First-principles data

| compound | space group | functional | remark | formation energy per atom [eV/atom] | experiment |
|---|---|---|---|---|---|
| ordered Pb2SnS1.5Se1.5 | C2/m | MACE-MPA-0 (machine-learned potential) | - | -0.51 | - |
| Ca11F12O12Sr | P1 | r2SCAN | - | -3.19 | - |
| orthorhombic perovskite HfO3Sr | Pnma | HSEsol | - | -3.56 | formation enthalpy -1784 kJ/mol (298 K, Kubaschewski's thermochemical tables) |
| InKO2 | P6_3/mmc | PBEsol | - | -1.67 | - |
| Li4Sc3NpSe8 | R-3m | r2SCAN | - | -1.79 | - |
| Mo4AsP7 | P3m1 | LDA | doubtful: it includes the strain energy of another functional's geometry | -0.52 | - |
| La3Mg2N4 | R-3m | r²SCAN+rVV10 | - | -1.30 | - |
| Zr2TiS5Se | Cm | r2SCAN | doubtful: it includes the strain energy of another functional's geometry | -1.67 | - |
| CCaCl2N2Yb | Cm | r2SCAN | - | -1.74 | - |
| Cu6AmO8Cl | Fm-3m | r²SCAN+U | - | -1.24 | - |
| HgIn3Ir | Pm-3m | r2SCAN | - | -0.22 | - |
| double perovskite Ca3O6W | - | r2SCAN | - | -3.05 | formation enthalpy -2930.5 kJ/mol, or -3.0372 eV/atom (298 K) |